With DFT-HSE06, we obtain for MgGaAlSnAs4 (space group I-4) a calculated minimum direct energy gap of 1.36 eV. With DFT-HSE06, we obtain for NbSbO5 (space group C2/c) a calculated minimum direct energy gap of 4.22 eV. With DFT-HSE06, we obtain for Mg2CdZn2Se5 (space group Imm2) a calculated minimum direct energy gap of 2.47 eV and a calculated SOC-corrected band gap of 2.41 eV. Calculations on InB5O8(OH)2 (space group C2) with DFT-r2SCAN yield a calculated minimum direct energy gap of 5.48 eV. With r²SCANh, we obtain for Cu2CdSiS4 (space group Pmn21) a calculated minimum direct energy gap of 2.18 eV, a calculated SOC-corrected band gap of 2.17 eV, a calculated density of 4.29 g/cm3 and an energy above the lowest-energy combination of other phases of -29 meV atom⁻¹. When it is measured, the optical gap is 2.52 eV (at an unstated temperature, by diffuse reflectance spectroscopy), the band gap is 2.45 eV (orthorhombic) and the density is 4.27 g/cm³ (orthorhombic, X-ray density). Calculations on Mn6O7F5 (space group Cm) with DFT-HSE06 yield a calculated minimum direct energy gap of 3.00 eV. With DFT-HSE06, we obtain for Li5BO4 (space group Pbca) a calculated minimum direct energy gap of 7.60 eV. Calculations on ZnMn2WN4 (space group I-4) with DFT-HSE06 yield a calculated minimum direct energy gap of 2.80 eV, a calculated density of 6.77 g/cm3 and an energy above the lowest-energy combination of other phases of -57 meV atom⁻¹. With DFT-HSE06, we obtain for TlCeTe2 (space group R-3m) a calculated minimum direct energy gap of 1.36 eV. Calculations on KAs (space group P212121) with DFT-HSE06 yield a calculated minimum direct energy gap of 1.37 eV and a calculated SOC-corrected band gap of 1.36 eV. Calculations on Tl2IrI2Br4 (space group C2/m) with DFT-HSE06 yield a calculated minimum direct energy gap of 0.89 eV. With DFT-HSE06, we obtain for NaZnHf2F11 (space group C2/m) a calculated minimum direct energy gap of 8.93 eV, a calculated SOC-corrected band gap of 8.90 eV and a calculated smallest same-k valence-to-conduction gap with SOC of 8.93 eV. Calculations on MgAlF5 (space group C2/c) with DFT-HSE06 yield a calculated minimum direct energy gap of 9.51 eV and a calculated SOC-corrected band gap of 9.51 eV. With DFT-r2SCAN, we obtain for monoclinic zirconium(IV) oxide a calculated minimum direct energy gap of 4.20 eV. Measurements on ZrO2 (P21/c) find a smallest direct gap of 5.3 eV (monoclinic, electron energy loss spectroscopy). Calculations on Ca4Al6WO16 (space group I-43m) with optB86b-vdW yield a calculated minimum direct energy gap of 4.00 eV. Calculations on LaAsSe (space group C2/m) with DFT-HSE06 yield a calculated minimum direct energy gap of 0.90 eV and a calculated SOC-corrected band gap of 0.86 eV. With DFT-HSE06, we obtain for Cs2AgLaI6 (space group P-3m1) a calculated minimum direct energy gap of 3.44 eV, a calculated SOC-corrected band gap of 3.24 eV and a calculated smallest same-k valence-to-conduction gap with SOC of 3.29 eV. With DFT-r2SCAN, we obtain for Sr4Bi2Se (space group Pbam) a calculated minimum direct energy gap of 0.53 eV. Calculations on K3CaNi2F9 (space group P-3m1) with DFT-HSE06 yield a calculated minimum direct energy gap of 6.56 eV. With DFT-HSE06, we obtain for LiFe(SO4)(OH) (space group P21/c) a calculated minimum direct energy gap of 4.23 eV. Calculations on Sr2InReO6 (space group P21/c) with DFT-HSE06 yield a calculated minimum direct energy gap of 1.47 eV. With r²SCAN+rVV10, we obtain for Cs3U2NpS9 (space group P-3m1) a calculated minimum direct energy gap of 0.49 eV and a calculated SOC-corrected band gap of 0.26 eV. With DFT-HSE06, we obtain for CsKNaAs (space group P-3m1) a calculated minimum direct energy gap of 0.90 eV and a calculated SOC-corrected band gap of 0.83 eV. With DFT-HSE06, we obtain for Ga2TeS2 (space group I41md) a calculated minimum direct energy gap of 3.12 eV. Calculations on Tl2IrBr2F4 (space group C2/m) with DFT-HSE06 yield a calculated minimum direct energy gap of 1.67 eV. With DFT-HSE06, we obtain for C9H11NO4S (space group P21) a calculated minimum direct energy gap of 5.26 eV and a calculated SOC-corrected band gap of 5.16 eV. Calculations on Li4Ga3Si3O12Cl (space group P-43n) with DFT-HSE06 yield a calculated minimum direct energy gap of 6.25 eV and a calculated SOC-corrected band gap of 6.24 eV. Calculations on BaEu2I6 (space group P-31m) with DFT-HSE06 yield a calculated minimum direct energy gap of 3.46 eV and a calculated SOC-corrected band gap of 3.13 eV. With QSGW with the vertex, we obtain for Sr-åkermanite (Sr2MgSi2O7) (space group P-421m) (on the r2SCAN structure) a calculated minimum direct energy gap of 9.29 eV. Calculations on W3Se5S (space group C2/m) with DFT-HSE06 yield a calculated minimum direct energy gap of 1.72 eV. With r²SCANh, we obtain for AgGaTeS (space group Cc) a calculated minimum direct energy gap of 1.66 eV, a calculated SOC-corrected band gap of 1.60 eV, a calculated density of 5.45 g/cm3 and an energy above the lowest-energy combination of other phases of 30 meV atom⁻¹. Calculations on RbK2CaI5 (space group Immm) with DFT-HSE06 yield a calculated minimum direct energy gap of 4.31 eV, a calculated SOC-corrected band gap of 4.11 eV and a calculated smallest same-k valence-to-conduction gap with SOC of 4.11 eV.